Computed values

According to DFT (r2SCAN), Cd3PBrI2 (space group Pm, No. 6) (-1.5% [010] uniaxial strain) has a V/N of 35.3 Å³/atom.
Measurements on NaNO2 (Imm2) find a volume of 13.83 Å³/atom (diffraction). According to DFT (LDA), NaNO2 (space group Imm2) has a V/N of 12.1 Å³/atom.
At the r²SCAN+rVV10 level, Ga2PSe (space group P-3m1, No. 164) shows a V/N of 22.4 Å³/atom.
According to PET-OMat-S (machine-learned potential), SrCuGe3 (space group I4mm, No. 107) has a V/N of 20.6 Å³/atom.
According to r²SCAN+rVV10, Sn4C2TeSe (space group P-6m2, No. 187) has a V/N of 20.0 Å³/atom.
At the DFT (LDA) level, Ti2FePt (space group P4/mmm, No. 123) shows a V/N of 13.4 Å³/atom.
At the r²SCAN+rVV10 level, RbAg2Cl3 (space group Cmcm, No. 63) shows a V/N of 27.8 Å³/atom.
According to r²SCAN+rVV10, Cs2TiBr4F2 (space group C2/m) has a V/N of 29.2 Å³/atom.
At the CHGNet 0.3.0 (machine-learned potential) level, FeCoPdNi (space group P2/m, No. 10) shows a V/N of 12.3 Å³/atom.
According to DFT-PBEsol, ordered In0.8Ga0.2As (space group Imm2, No. 44) has a V/N of 27.0 Å³/atom.
At the PET-OMAD-S (machine-learned potential) level, AlB3P3As (space group Pm, No. 6) shows a V/N of 14.1 Å³/atom.
According to DFT (r2SCAN), LuCd (space group R-3m, No. 166) has a V/N of 24.3 Å³/atom.
According to DFT (r2SCAN), CaYAl6 (space group P4/mmm) has a V/N of 19.3 Å³/atom.
According to DFT (r2SCAN), LuAgS2 (space group C2) has a V/N of 21.3 Å³/atom.
At the r²SCAN+rVV10 level, Cs3LaY2Se6 (space group C2/m, No. 12) shows a V/N of 33.2 Å³/atom.
According to DFT (r2SCAN), ordered SrSn0.5Ge0.5 (space group P21/m, No. 11) has a V/N of 31.9 Å³/atom.
At the PET-OMAD-S (machine-learned potential) level, V3GaC2 (space group P63/mmc, No. 194) shows a V/N of 10.7 Å³/atom.
According to DFT (r2SCAN), Mg3Ag5Sn (space group P63/mcm, No. 193) has a V/N of 18.7 Å³/atom.
At the DFT (r2SCAN) level, PdCuZn6 (space group R-3m, No. 166) shows a V/N of 13.5 Å³/atom.
At the vdW-DF-cx level, Cd2Zn4S5Se (space group R3m, No. 160) shows a V/N of 22.2 Å³/atom.
At the PET-OMAD-S (machine-learned potential) level, Pd3Al (space group R-3m, No. 166) shows a V/N of 14.2 Å³/atom.
At the DFT (r2SCAN) level, SrIn2GeO6 (space group Iba2, No. 45) shows a V/N of 13.5 Å³/atom.
Experiment gives KAuGeS3 (P21/c) a volume of 25.17 Å³/atom (diffraction). According to r²SCAN+rVV10, KAuGeS3 (space group P21/c, No. 14) has a V/N of 24.8 Å³/atom.
According to r²SCAN+U, MnNpTiO6 (space group P-31c, No. 163) has a V/N of 12.3 Å³/atom.